DFT results

HfZrPtSe6 (hafnium zirconium platinum selenide) in Cm, No. 8, substitutional Cr impurity at the Pt site (Cr_Pt), Cr doping level: 25% | r2SCAN+rVV10 | lattice parameter a 14.11 angstrom | unit-cell edge length b 3.731 angstrom | c 8.621 angstrom | doped-site bond distance d_avg, averaged over the 6 nearest neighbours 2.556 angstrom | ΔV_atom/V_atom -0.310 %
ordered Ta0.5Nb0.5N in Imm2, No. 44, biaxial ε∥ = +1.6%, (001) plane | r²SCAN | lattice parameter a 2.994 angstrom | unit-cell edge length b 5.858 angstrom | c 5.060 angstrom | ρ 11.30 g/cm³ | average distance from each atom to its closest neighbor 2.234 angstrom | minimum distance from N to its nearest neighbors 2.233 angstrom
C28H12F4N4O2S2 in P-1, at 3 GPa | r2SCAN+D3(BJ) | lattice parameter a 6.459 angstrom | unit-cell edge length b 7.544 angstrom | c 11.24 angstrom | ρ 1.925 g/cm³ | average distance from each atom to its closest neighbor 1.235 angstrom | minimum distance from N to its nearest neighbors 1.156 angstrom [experiment: C28H12F4N4O2S2 (P-1): a = 7.971, b = 11.72, c = 7.066 Å (single crystal, 298 K, single-crystal X-ray diffraction, on the paper's own axes)]
rock-salt RbBr in Fm-3m, No. 225 | LDA | lattice parameter a 6.668 angstrom [experiment: a = 6.85 Å (rock-salt, 298 K)]